First-principles data

Calculations on Sn$_4$GaBa$_2$ (P2$_1$/m, No. 11) with DFT (r2SCAN) yield a shortest Ga–Sn distance of 2.71 Å, a shortest Ba–Sn distance of 3.48 Å and a shortest Ba–Ga distance of 3.50 Å.
Calculations on a Ti-for-Al substitution (TiAl) in Al$_2$SiO$_5$ (Pnnm, No. 58) (atomic position 4e: 0, 0, 0.24) with r2SCAN with HSE06 band edges yield a no. of unpaired e⁻ (charge +1) of 0.00, a no. of unpaired e⁻ (charge 0) of 1 and a no. of unpaired e⁻ (charge -1) of 2.
Calculations on Hg$_2$Ge$_2$As$_3$P (C2, No. 5) with MACE-MPA-0 (machine-learned potential) (remark: without LO-TO splitting) yield a highest Γ-point phonon frequency of 289 cm^-1.
Calculations on MnGeS$_3$ (C2/c, No. 15) with r2SCAN+rVV10 yield an E$_f$ of -0.64 eV atom⁻¹.
With DFT (r2SCAN), we obtain for Y2Ru2In (Immm) an Y-site V$_{zz}$ of -5.46 ×10²¹ V/m², an Y quadrupolar asymmetry parameter η$_Q$ of 0.22, a Ru-site V$_{zz}$ of 0.99 ×10²¹ V/m², a Ru quadrupolar asymmetry parameter η$_Q$ of 0.79, a Ru quadrupolar coupling constant C$_Q$ (absolute value) of 11.0 MHz and a position of the highest-frequency peak in the ruthenium NQR spectrum of 3.00 MHz.
With r2SCAN+rVV10, we obtain for amorphous (Ta$_2$O$_5$)$_{0.577}$(ZrO$_2$)$_{0.293}$(Al$_2$O$_3$)$_{0.049}$(SiO$_2$)$_{0.081}$ (remark: a learned potential made the glass) an average Born effective charge of Al of 3.41 e, an average Born effective charge of O of -2.43 e, an average Born effective charge of Si of 3.98 e, an average Born effective charge of Ta of 6.01 e and an average Born effective charge of Zr of 5.28 e.
With r2SCAN+D4+SOC, we obtain for the (100) face of Al$_2$BP$_2$As (I-4m2, No. 119) (9.1 Å thick layer) a conduction band minimum below the vacuum level of 5.04 eV.
Calculations on C14H2F10N2 (P21/c) with r2SCAN+rVV10 yield a hole effective mass along the a axis of 8.6 m₀.
Calculations on Ca2Ni3IrGe4 (P-4m2) with DFT (r2SCAN) yield an ε$_2$^inter(0.5 eV) of 54, an ε$_2$^inter(0.75 eV) of 50, an ε$_2$^inter(1 eV) of 44, an ε$_2$^inter(1.25 eV) of 33, an ε$_2$^inter(1.5 eV) of 24 and an ε$_2$^inter(2 eV) of 14.
Calculations on AlVO4-type aluminum orthophosphate with DFT (r2SCAN) yield a shortest P–O distance of 1.49 Å and a shortest Al–O distance of 1.76 Å.
With r2SCAN with HSE06 band edges, we obtain for Nd on Ga's site in BaNdGaO4 (P212121) (in the growth that favours it most) a defect formation energy with E$_F$ halfway between the VBM and CBM of 1.75 eV.
With r2SCAN+rVV10, we obtain for C$_{10}$H$_8$Cl$_2$CuN$_2$ (P-1, No. 2) an E_above_hull of 247 meV atom⁻¹, a crystal binding energy relative to isolated atoms of 5.00 eV atom⁻¹ and a theoretical density of 1.96 g/cm^3.
Calculations on an Ag-on-Ta antisite defect (AgTa) in AgTaO$_3$ (silver tantalate) (R-3c, No. 167) (assuming phase equilibrium with the bulk decomposition products) with r2SCAN with HSE06 band edges yield an energy of formation for net charge -3 with the electron chemical potential at the VBM of 6.64 eV.
With OFR2, we obtain for dimorphite (tetraarsenic trisulfide) a lattice parameter along the a axis of 9.197 Å, a b lattice parameter of 7.956 Å and a c-axis length of 10.249 Å. Experimentally, As4S3 (Pnma) has a = 9.12, b = 7.99, c = 10.1 Å (diffraction, on the paper's own axes).
Calculations on Cs$_4$GeP$_4$S$_{12}$ (C2/c, No. 15) with hybrid DFT (HSE06) yield a calculated bandgap energy of 3.19 eV. As measured, Cs4GeP4S12 (monoclinic) has a band gap of 3.1 eV.
With r2SCAN+rVV10, we obtain for AlYSe$_3$ (Cmc2$_1$, No. 36) a stacking period per layer in the parent crystal of 10.39 Å and a shortest interatomic distance between layers of 3.96 Å.
Calculations on MgCrVP$_2$O$_{10}$H$_2$ (P-1, No. 2) with r2SCAN+U yield an E$_f$ of -2.41 eV atom⁻¹.
Calculations on SiSe (silicon monoselenide) (C2/m, No. 12) with r2SCAN+rVV10 yield a calculated bandgap energy of 0.00 eV.
With r2SCAN+U, we obtain for TiBaF$_5$ (C2/c, No. 15) an electron mass parallel to the c-axis of 20 m₀.
With DFT (r2SCAN), we obtain for Al$_4$InPt$_3$Sr$_2$ (P-4m2, No. 115) a mean Bader atomic volume of strontium of 18.2 Å³, a mean Bader atomic volume of platinum of 35.2 Å³, a mean Bader atomic volume of indium of 25.8 Å³ and a mean Bader atomic volume of aluminum of 9.7 Å³.
Calculations on MnNa$_2$I$_2$Br$_2$ (Cmmm, No. 65) with hybrid DFT (HSE06) yield a calculated lowest direct bandgap of 3.71 eV and a calculated E$_g$ (with SOC) of 3.65 eV.
Calculations on S substituting for C in V2AlC MAX phase (P63/mmc) (1 in 8) with hybrid DFT (HSE06) yield a N(E) within ~0.4 eV of E$_F$ of 0.421 states/eV per atom.
With r2SCAN with HSE06 band edges, we obtain for an O interstitial (O$_{\mathrm{i}}$) in Si$_5$O(PO$_4$)$_6$ (silicon oxide phosphate) (R-3, No. 148) (remark: further charges may be stable) a ZPL (h⁺ capture at q = -2) of 4.31 eV, a reorganisation energy λ for hole capture by a centre of charge -2 of 2.02 eV, a PL peak position for radiative hole capture by the -2 charge state of 2.29 eV and a full width at half maximum of the emission band at 300 K for hole capture at charge -2 of 0.89 eV.
With DFT (r2SCAN), we obtain for Ni$_2$Y$_2$Ge (C2/c, No. 15) a Drude plasma frequency of 2.23 eV, a Fermi-surface rms average of v$_F$ of 2.48 ×10⁵ m/s, a ρ$_0$ × λ of 26.5 ×10⁻¹⁶ Ω m², a minimum plasma energy ħω_p of 2.09 eV, a plasma frequency along the direction where it is highest of 2.41 eV and a ρ × λ (best axis) of 23.3 ×10⁻¹⁶ Ω m².
Calculations on the (11-3) face of TaFeSr$_2$O$_6$ (P2$_1$/c, No. 14) with r2SCAN+U yield a surface energy per unit area of 1.32 J/m^2.
With r2SCAN+rVV10, we obtain for C$_{18}$H$_{22}$CoN$_4$O$_{16}$ (P-1, No. 2) an average electron effective mass of 11.00 m₀.
With DFT (r2SCAN), we obtain for Al$_8$Zn$_3$Ir$_2$ (Cmmm, No. 65) a σ$_{abs}$/V for a small spherical nanoparticle in water at λ = 400–700 nm of 15 μm²/μm³ and a σ$_{abs}$/V for a small spherical nanoparticle in water at λ = 700–1350 nm of 6.1 μm²/μm³.
Calculations on Ga3TiO6 (R-3m) with r2SCAN+U yield a theoretical density of 5.14 g/cm^3, a signed distance to the hull of all other phases (positive above) of 210 meV atom⁻¹ and a DOS at E$_F$ of 0.17 per eV per atom.
With DFT (r2SCAN), we obtain for τ-boride Co$_{21}$Hf$_2$B$_6$ a shortest Co–B distance of 2.08 Å, a shortest Co–Co distance of 2.33 Å and a shortest Hf–Co distance of 2.49 Å.
Calculations on La$_8$SiSb$_5$ (I-4, No. 82) with r2SCAN+rVV10 yield a ρλ product along the least favorable axis of 38.8 ×10⁻¹⁶ Ω m².
Calculations on YZrTe2 (R-3m) with DFT (r2SCAN) yield a net magnetic moment μ of 0.00 μB/atom.
With r2SCAN+rVV10, we obtain for monolayer α-In$_2$Se$_3$ (tetrahedral In down) on a Pt (111) electrode an energy per unit area to separate the interface into unrelaxed slabs of 0.943 J/m^2, an interfacial spacing of 2.40 Å, a contact work function of 5.84 eV and an E$_{vac}$(with sheet) − E$_{vac}$(without sheet) of 0.131 eV.